Simulation summary

Zr2Ir (I4/mmm), (103) surface; DFT-PBE; workfunction 4.02 eV
B33 HfNi(010) (Cmcm, #63), no spin; DFT-r2SCAN; workfunction 3.97 eV
B2 AuZn(211); DFT-r2SCAN; workfunction 4.49 eV
CsCl-type RuTi(110), 10.8 Å film; DFT-PBEsol; workfunction 4.57 eV
B2 Co3 Y1(11-20) (P6/mmm, #191); DFT-r2SCAN; workfunction 4.10 eV
TaSe₂ (tantalum diselenide) (P6₃/mmc, #194), 2D form, 3 layers; optB88-vdW; workfunction 5.57 eV; vs experiment: TaSe2 (P63/mmc): work function 5.5 eV (film, 4 layers, in-situ ultraviolet photoemission)
Hg4 Pt1(100) (Im-3m, #229); DFT-PBE; workfunction 4.07 eV
NaCl-type PaAs(100); DFT-PBE; workfunction 3.23 eV
Ge2 S5 Sb1 Sc1 (P3m1, #156), 2D form, 2 layers; rev-vdW-DF2 (remark: doubtful); workfunction 6.60 eV
φ-AgIn₂(211); DFT-PBE; workfunction 3.93 eV
As1 Cu1 P1 Y1(100) (P4/nmm, #129), 3.8 Å film; DFT-PBEsol (remark: doubtful); workfunction 4.35 eV